Calculated properties

Q: What does r2SCAN give for CuZnSe$_2$ [P$\bar{4}$m2, no. 115]?
A: The shear modulus G is 19 GPa and the tensile modulus is 52 GPa.

Q: What does HSE06 with spin–orbit coupling give for Ag$_3$Bi$_3$SnSe$_8$ [R$\bar{3}$m, no. 166]?
A: The intrinsic σ/τ along the a axis at 300 K is 0.00063 ×10¹⁸ per Ω m s, the intrinsic σ/τ along the a axis at 600 K is 0.14 ×10¹⁸ per Ω m s, the intrinsic σ/τ along the a axis at 900 K is 1.1 ×10¹⁸ per Ω m s, the undoped electrical conductivity over relaxation time along the c axis at 300 K is 0.00026 ×10¹⁸ per Ω m s, the undoped electrical conductivity over relaxation time along the c axis at 600 K is 0.066 ×10¹⁸ per Ω m s and the undoped electrical conductivity over relaxation time along the c axis at 900 K is 0.60 ×10¹⁸ per Ω m s.

Task: estimate the r²SCAN+rVV10 result for osmium oxide pentafluoride [Pna2$_1$, no. 33].
Answer: valence band effective density of states N$_v$ at 300 K 1.6e+21 cm⁻³, splitting between the top valence band and the next same-spin band 0.00 eV and ΔE to VB top of opposite spin 2.03 eV

Task: estimate the r²SCAN+rVV10 result for Fm-3m VN(100) on Fm-3m PmPo(100).
Answer: ideal work of separation 1.34 J m⁻², d$_{min}$ (film–substrate) 2.48 angstrom and contact potential difference (CPD) 0.49 eV

Q: What does r²SCAN+rVV10 and r²SCAN give for C$_4$H$_7$N$_8$NaO$_3$ [P$\bar{1}$, no. 2]?
A: The α$_e$ is 6.05, the Fröhlich electron-phonon coupling parameter for holes is 8.03 and the effective longitudinal optical phonon frequency is 50 meV.

Q: What does PBEsol give for Sc$_4$Ni$_6$SnGe$_3$ [Pm, no. 6] (at 3 GPa)?
A: The V/N is 14.6 Å^3/atom.

Q: What does HSE06 give for the F$_\text{O}$–V$_\text{O}$ pair in rutile germanium dioxide?
A: The μ$_{spin}$(q = +3) is 0 Bohr magnetons, the μ$_{spin}$(q = +1) is 0 Bohr magnetons and the μ$_{spin}$(q = 0) is 1 Bohr magnetons.

Task: estimate the r²SCAN+rVV10 result for C$_9$H$_{10}$AsNO$_4$ [P$\bar{1}$, no. 2].
Answer: E$_{hull}$ 225 meV/atom, cohesive energy per atom 4.82 eV per atom and D$_{calc}$ 1.87 g cm⁻³

Q: What does r2SCAN give for Cs$_3$TlMo$_2$O$_8$ [P$\bar{3}$m1, no. 164]?
A: The r2SCAN band gap before spin-orbit correction is 4.31 eV.

Task: estimate the r2SCAN result for LiAcPt$_2$Ge$_2$ [P$\bar{3}$m1, no. 164].
Answer: number of electrons in occupied 4s states per Ge atom 1.4, centre of gravity of the occupied Ge 4s states with respect to the Fermi energy -9.08 eV, number of electrons in occupied 4p states per Ge atom 2.9 and centre of gravity of the occupied Ge 4p states with respect to the Fermi energy -3.48 eV

Q: What does OFR2 give for monoclinic ferric arsenate [P2$_1$/c, no. 14] (remark: not the ground state)?
A: The largest on-site spin moment is 3.988 Bohr magnetons.
In the lab, FeAsO4 (P21/c) shows an ordered moment of 4.01 μB (for Fe, 4.2 K, time-of-flight neutron powder diffraction).

Q: What does HSE06 give for Cs$_3$NaHg$_2$F$_9$ [P$\bar{3}$m1, no. 164]?
A: The theoretical E$_g$ is 0.00 eV.

Task: estimate the QSGW with the vertex result for MgIn2S4 [Imma] (on the r2SCAN structure).
Answer: theoretical E$_g$ 2.41 eV

Q: What does rev-vdW-DF2 give for In$_2$TeS$_4$ [C2/m, no. 12]?
A: The V/N is 25.8 Å^3/atom.

Task: estimate the r2SCAN result for BaInF5 [P21/c].
Answer: bulk modulus B 47 GPa

Q: What does HSE06 with spin–orbit coupling give for conduction electrons in α-stannous pyrophosphate?
A: The largest ratio of power factor to scattering time at 300 K is 8.6 ×10¹⁰ W/(m K² s), the largest ratio of power factor to scattering time at 600 K is 24 ×10¹⁰ W/(m K² s) and the largest ratio of power factor to scattering time at 900 K is 36 ×10¹⁰ W/(m K² s).

Q: What does r2SCAN give for HfCoSi [P4/nmm, no. 129]?
A: The optical dielectric constant (real part, 633 nm) is -7.1 and the absorptive part ε$_2$ of the complex permittivity for 633 nm light is 20.

Task: estimate the r²SCAN+rVV10 result for cubic LuPd (110) grown on orthorhombic SrCaSn (100).
Answer: d$_{min}$ (film–substrate) 2.83 angstrom and interfacial dipole energy 1.56 eV

Task: estimate the revPBE+D3 result for perovskite calcium stannate.
Answer: formation energy per atom -2.30 eV per atom

Task: estimate the r2SCAN result for iron diboride [Pmmn, no. 59].
Answer: net spin moment 0.00 Bohr magnetons per atom

Q: What does MS-B86bl give for rhombohedral antimony telluride?
A: The theoretical energy of the lowest unoccupied state relative to the highest occupied state is 0.147 eV.

Task: estimate the r2SCAN result for CsSnBO3 [P213].
Answer: ratio of bulk modulus to shear modulus 3.56, speed of longitudinal sound waves 2.84 km/s, transverse wave speed c$_T$ 1.28 km/s, average speed of sound 1.45 km/s, Debye temperature 156 K and minimum lattice contribution to the thermal conductivity 0.39 W m⁻¹ K⁻¹

Q: What does HSE06 with r²SCAN's spin-orbit shift give for WTeS/MoSeTe bilayer?
A: The theoretical E$_g$(MoSeTe) is 1.59 eV and the theoretical E$_g$(WTeS) is 1.65 eV.

Task: estimate the r2SCAN result for the (101) surface of Cd2GeSe4 [I-42m].
Answer: surface energy σ 0.27 J m⁻²

Task: estimate the r²SCAN linear response result for Nd$_2$Cu$_2$O$_5$ [Pbam, no. 55].
Answer: magnon bandwidth from linear-response theory 386 meV, Curie-Weiss temperature from linear response -231 K, magnon velocity from linear response 138.3 km/s and mean-field T_N from linear-response exchange constants 418 K

Q: What does HSE06 with spin–orbit coupling give for niobium tetratelluride [P4/mcc, no. 124]?
A: The Seebeck coefficient α at 300 K without doping is -7 uV/K, the Seebeck coefficient α at 600 K without doping is -11 uV/K and the Seebeck coefficient α at 900 K without doping is -15 uV/K.

Q: What does r²SCAN+rVV10 give for Y$_6$MnBr$_{10}$ [P$\bar{1}$, no. 2]?
A: The T$_N$ is 2.7 K, the magnetic transition temperature from mean-field theory (MFT) is 9.9 K, the Curie-Weiss temperature θ$_{CW}$ is -9.9 K and the width of the magnon spectrum is 1.7 meV.

Task: estimate the r²SCAN+U result for Ba$_4$CrTa$_3$O$_{12}$ [Im$\bar{3}$m, no. 229].
Answer: net spin moment 0.05 Bohr magnetons per atom

Task: estimate the r2SCAN result for Ca$_2$Ni$_2$In [C2/c, no. 15].
Answer: bulk modulus B 61 GPa

Task: estimate the r2SCAN result for Y$_2$NiZn$_{16}$ [R3m, no. 160].
Answer: bare Drude plasma energy 3.55 eV, smallest eigenvalue of the unscreened plasma frequency tensor 3.38 eV, lowest plasmon frequency 13.03 eV, negative of the ratio of the real to the imaginary part of the permittivity at 633 nm 0.17, solar absorptance of an opaque sample 35 % and luminous transmittance of a 10 nm thick film 20 %

Task: estimate the r2SCAN result for ScCr$_2$HfS$_6$ [R3, no. 146].
Answer: volume scaling exponent of the magnetic moment 0.33 and hydrostatic bulk modulus 89.7 GPa

Q: What does LDA (VWN) give for VTiSi [I4/mmm]?
A: The density of states within about 0.2 eV of the Fermi energy is 0.871 states/eV per atom.